Electron affinity
- chlorine (Cl): 349 kJ/mol
- rhodium (Rh): 110 kJ/mol
- platinum (Pt): 205 kJ/mol
- tellurium (Te): 190 kJ/mol
- xenon (Xe): no stable anion
- indium (In): 37 kJ/mol
- praseodymium (Pr): 11 kJ/mol
- gold (Au): 223 kJ/mol
- beryllium (Be): no stable anion
- arsenic (As): 78 kJ/mol